Simulation summary

wurtzite CdSe (P63mc)
functional: LDA
volume: 27.4 Å³ per atom
experimental value: volume = 28.05 Å³/atom (diffraction)